Simulation summary

Within DFT-PBEsol, Si2GeSn (P-4m2) (-2% biaxial strain in the (001) plane) (remark: doubtful: the gap is so narrow that the bands may be crossed or inverted) is found to have a calculated smallest direct gap of 0.217 eV.
Within HSEsol, hexagonal dilithium peroxide (P6₃/mmc, #194) (at 3 GPa) is found to have a calculated smallest direct gap of 4.427 eV. In experiments on LiO (P63/mmc) at ambient pressure, the optical gap is 3.0 eV (powder, 295 K, UV/Vis diffuse reflectance).
YSc2InN4 (Cmmm) was studied in PBE0, where its calculated smallest direct gap equals 2.537 eV.
Within DFT (LDA), argutite (germanium(IV) oxide) (+1.5% biaxial strain in the (100) plane) is found to have a calculated smallest direct gap of 1.163 eV. As measured, unstrained GeO2 (rutile, P42/mnm) has a band gap of 4.68 eV.